Computed values

AgPd6Se8 (space group R-3) was studied in DFT (r2SCAN), where its volume equals 20.9 Å³/atom. Within r²SCAN + SOC, hole carriers in BaCu2Se2 (space group I4/mmm) (remark: The undoped crystal's own electrons and holes change the coefficient by 10 μV/K or more up to 10¹⁸ per cm³ at 600 K and up to 10¹⁹ at 900 K, and the second set's often at heavier doping and lower temperature too. Those values, of which some even have their sign reversed, hang on the gap, and on giving electrons and holes the same relaxation time. r2SCAN usually makes a gap too narrow. HSE06 gives these bands a gap of 1.16 eV) is found to have a highest power factor over relaxation time (300 K) of 17 ×10¹⁰ W/(m K² s), a highest power factor over relaxation time (600 K) of 44 ×10¹⁰ W/(m K² s) and a highest power factor over relaxation time (900 K) of 65 ×10¹⁰ W/(m K² s). Within DFT (r2SCAN), MgHgSe2 (space group Pmn2_1) is found to have a refractive indices for light polarised (along a) of 2.674, a refractive indices for light polarised (along b) of 2.558 and a refractive indices for light polarised (along c) of 2.545. Within hybrid DFT (HSE06), Ra2PmPtO6 (space group Fm-3m) (remark: 4f moments left out) is found to have a sizes of the largest moments within atomic spheres (Pt) of 0.35 μB. amorphous Hf0.6Y0.4O1.8 on InP was studied in r²SCAN with hybrid band edges (remark: a learned potential made the glass; this method failed its lab check), where its electron barrier equals 2.725 eV and its hole barrier equals 2.173 eV. Within DFT (r2SCAN), Ca3SeO6 (space group R-3) is found to have an electron mass (in the ab plane) of 0.65 m_e and an electron mass (along c) of 1.4 m_e. InPO4 (space group Pnma) was studied in DFT (r2SCAN), where its rms displacement along one axis at 0 K (In) equals 0.036 Å, its rms displacement along one axis at 0 K (P) equals 0.039 Å and its rms displacement along one axis at 0 K (O) equals 0.057 Å. ZrTiS4 (space group P2/m) was studied in SCAN+rVV10, where its volume equals 21.1 Å³/atom. Hg3Zn2SeTe4 (space group R3m) was studied in DFT-PBEsol, where its lowest optical phonon at the zone centre (negative if imaginary) equals 18.07 cm⁻¹. K4AgPu3S8 (space group C2/m) was studied in r²SCAN+rVV10, where its field gradient Vzz (Ag) equals 2.95 ×10²¹ V/m² and its field gradient's asymmetry (Ag) equals 0.09. Within DFT (r2SCAN), CuAu2F12 (space group C2/c) is found to have an elastic constant (C46) of -4.3 GPa. MoN2F5 (space group Immm) was studied in r²SCAN+U+rVV10 and HSE06, where its static dielectric constant equals 4.4. Within r²SCAN shifted to the HSE06 gap, Gd5O4(TeO3)2I3 (space group C2/m) is found to have an onset of direct absorption at 1 per μm of 3.66 eV, a calculated onset above band gap of 0.11 eV, an onset of direct absorption at 10 per μm of 3.84 eV, a direct absorption at 589 nm of 0.00 per μm and an efficiency of an ideal solar cell 0.5 μm thick by direct absorption of 0.7 %. Within r²SCAN + SOC, Cs2RbMgI5 (space group Immm) is found to have a r2SCAN gap with the coupling of 3.60 eV. Within DFT (r2SCAN), niobium iron antimonide (NbFeSb) (space group F-43m) is found to have a gap slope with pressure of 0.7 meV/GPa, a calculated gap slope with log volume of -0.13 eV, a calculated least direct gap slope with log volume of -1.93 eV and a hydrostatic bulk modulus of 179 GPa. The (001) surface of Na3CoO3 (space group P-1) (ending in Na over O) was studied in r²SCAN+U, where its filled surface states above valence top equals 0.17 eV and its tensile surface stress averaged over directions equals 0.7 N/m. Within r²SCAN+U, BaFe4O7 (space group Pmmn) is found to have a volume of 13.3 Å³/atom. Experimentally, BaFe4O7 (P63/m) has a volume of 13.27 Å³/atom (diffraction). Within DFT (r2SCAN), Cs2AuBrF8 (space group Immm) is found to have an electrons per atom (filled shells, Cs 5p) of 6.0, a band centre from the valence band top (filled shells, Cs 5p) of -5.47 eV, an electrons per atom (filled shells, Au 5d) of 8.6, a band centre from the valence band top (filled shells, Au 5d) of -3.06 eV, an electrons per atom (filled shells, Br 4p) of 3.3 and a band centre from the valence band top (filled shells, Br 4p) of -3.85 eV. In2Si2TeS5 (space group Cm) was studied in r²SCAN+D3(BJ), where its volume equals 23.5 Å³/atom. Within DFT (r2SCAN), HoTi31C31H (space group C2/m) (remark: 4f moments left out) is found to have a net magnetic moment of 0.00 μB/atom. Within r²SCAN+rVV10, ZrS2(0001) [P-3m1] on Y6WO12(11-20) [R-3] is found to have a work of separation of 0.691 J/m², a shortest distance across of 1.92 Å and an interface dipole of 1.56 eV. Co2NiPtAl4 (space group Pmm2) was studied in WC, where its density of states within about 0.2 eV of the Fermi level equals 0.519 states/eV per atom, its spin polarisation near the Fermi level equals 3.29 % and its largest spin moment on one atom equals 0.519 μB. parabrandtite (Ca2Mn(AsO4)2·2H2O) was studied in r²SCAN+U, where its electron mass (at 20° from [1−11]) equals 0.45 m_e, its electron mass (at 17° from [110]) equals 0.47 m_e and its electron mass (at 16° from [1−1−1]) equals 0.51 m_e. half-Heusler yttrium palladium bismuthide was studied in DFT (r2SCAN), where its electrons per atom (filled shells, Y 4d) equals 2.0, its band centre from the valence band top (filled shells, Y 4d) equals -2.83 eV, its electrons per atom (filled shells, Pd 4d) equals 9.3, its band centre from the valence band top (filled shells, Pd 4d) equals -3.80 eV, its electrons per atom (filled shells, Bi 6s) equals 1.6 and its band centre from the valence band top (filled shells, Bi 6s) equals -11.63 eV. Within r²SCAN+rVV10, double-layer CuTe2Br is found to have a work of separation of 0.323 J/m², a shear stiffness of 21.1 GPa/nm and a gap between the layers' outermost nuclei of 2.536 Å. Within DFT (r2SCAN), manganese metal (Mn) (space group Cmcm) is found to have a field gradient Vzz (Mn) of 1.31 ×10²¹ V/m², a field gradient's asymmetry (Mn) of 0.56, a quadrupole coupling size (Mn) of 10.5 MHz and a highest NQR line (Mn) of 2.99 MHz. Ag6BiBr12 (space group R-3) was studied in r²SCAN+rVV10, where its states at the Fermi level equals 0.73 per eV per atom. Ru-99 Mossbauer data on RuRhPt2 (space group R3m) was studied in DFT (r2SCAN), where its isomer shift against Ru metal (Ru) equals -0.10 mm/s, its quadrupole coupling (Ru) equals 0.17 mm/s, its field gradient Vzz (Ru) equals 2.21 ×10²¹ V/m² and its field gradient's asymmetry (Ru) equals 0.00. Within DFT (r2SCAN), MgTlAlSeTe3 (space group P1) is found to have a mean electron effective mass of 0.37 m_e. NbPtGa (space group P-6m2) was studied in DFT (r2SCAN), where its states at Fermi level with spin-orbit coupling equals 0.51 per eV per atom. Within DFT (r2SCAN), TbNiGe (space group Pnma) is found to have a plasma frequency of 3.46 eV, a rms Fermi velocity of 3.69 ×10⁵ m/s, a resistivity times mean free path of 16.1 ×10⁻¹⁶ Ω m², a lowest plasma frequency of 3.03 eV, a highest plasma frequency of 4.13 eV and a resistivity times mean free path along best axis of 10.9 ×10⁻¹⁶ Ω m². NaHoS2 (space group R-3m) (at 300 K) was studied in DFT (r2SCAN), where its median speed (heat carriers along the best direction) equals 1.6 km/s and its median lifetime (heat carriers along the best direction) equals 8.6 ps.